The ionization energy of chlorine is 1251 kJ/mol. Argon has an ionization energy of 1521 kJ/mol. The ionization energy of potassium is 419 kJ/mol. In the gas phase, calcium has an ionization energy of 590 kJ/mol as a free atom. The ionization energy of the scandium atom is 633 kJ/mol. The element titanium has an ionization energy of 659 kJ/mol.